Within r2SCAN + SOC, n-type conduction in GaSm3C (Pm-3m) (remark: The undoped crystal's own electrons and holes change the coefficient by 10 μV/K or more up to 10²¹ per cm³ at 300 K, up to 10²¹ at 600 K and up to 10²¹ at 900 K, and the second set's often at heavier doping and lower temperature too. Those values, of which some even have their sign reversed, hang on the overlap, and on giving electrons and holes the same relaxation time. r2SCAN can close a real gap) is found to have a maximum power factor divided by relaxation time at room temperature of 8.0 ×10¹⁰ W/(m K² s), a maximum power factor divided by relaxation time at 600 K of 13 ×10¹⁰ W/(m K² s) and a maximum power factor divided by relaxation time at 900 K of 9.5 ×10¹⁰ W/(m K² s).
Within r2SCAN + SOC, n-type conduction in Cs3IO5 (Cmcm) is found to have a S (900 K, doping 1e+18 cm⁻³) of -589 μV/K, a S (900 K, doping 1e+19 cm⁻³) of -392 μV/K, a S (900 K, doping 1e+20 cm⁻³) of -205 μV/K and a S (900 K, doping 1e+21 cm⁻³) of -75 μV/K.
HfCu2NaCl8 (P-1) was studied in r2SCAN+rVV10, where its cohesive energy with SOC equals 3.72 eV/atom.
Be2Fe (Fd-3m) was studied in r2SCAN, where its magnetic moment equals 0.73 μB/atom. Experimentally, Be2Fe (P63/mmc) has a net moment of 0.647 μB/atom (at 5 K, by magnetisation measurements).
Within r2SCAN with HSE06 band edges, Li incorporated on the Zn sublattice in V2Zn4O9 (P21) (2a position (0.26, 0.38, 0.74), optimal growth conditions for forming this defect) is found to have an E_f(q = +1, EF = E_VBM) of 1.61 eV, an E_f(q = 0, EF = E_VBM) of 1.92 eV and an E_f(q = -1, EF = E_VBM) of 2.77 eV.
Within PBEsol, Sn2Si7C (R3m) is found to have a ΘD (elastic) of 435.6 K.
Within MACE-MPA-0 (machine-learned potential), Al3GaN2P2 (Cmm2) is found to have a ΘD (elastic) of 509.0 K.
Within r2SCAN + SOC, electrons in PtGeSeS2 (C2/m) is found to have a S (600 K, doping 1e+18 cm⁻³) of -479 μV/K, a S (600 K, doping 1e+19 cm⁻³) of -285 μV/K, a S (600 K, doping 1e+20 cm⁻³) of -123 μV/K and a S (600 K, doping 1e+21 cm⁻³) of -79 μV/K.
MnZnSeS (R3m) was studied in r2SCAN (remark: without LO-TO splitting), where its top zone-centre optical mode equals 295 cm^-1.
Within PBEsol, TiPSe (Immm) is found to have a ΔHf of -1.06 eV/atom.
Within r2SCAN, Rh6BaB4 (P6/mmm) is found to have a plasma frequency of 4.42 eV, an rms band velocity at the Fermi level of 6.70 ×10⁵ m/s, a product of electrical resistivity ρ and carrier mean free path λ of 17.3 ×10⁻¹⁶ Ω m², an ωp,min of 3.50 eV, a maximum plasma energy ħω_p of 5.84 eV and a resistivity–mean free path product along the best axis of 10.6 ×10⁻¹⁶ Ω m².
Within r2SCAN, AlIn3Cu4Se8 (P1) (remark: without LO-TO splitting) is found to have a top zone-centre optical mode of 346 cm^-1.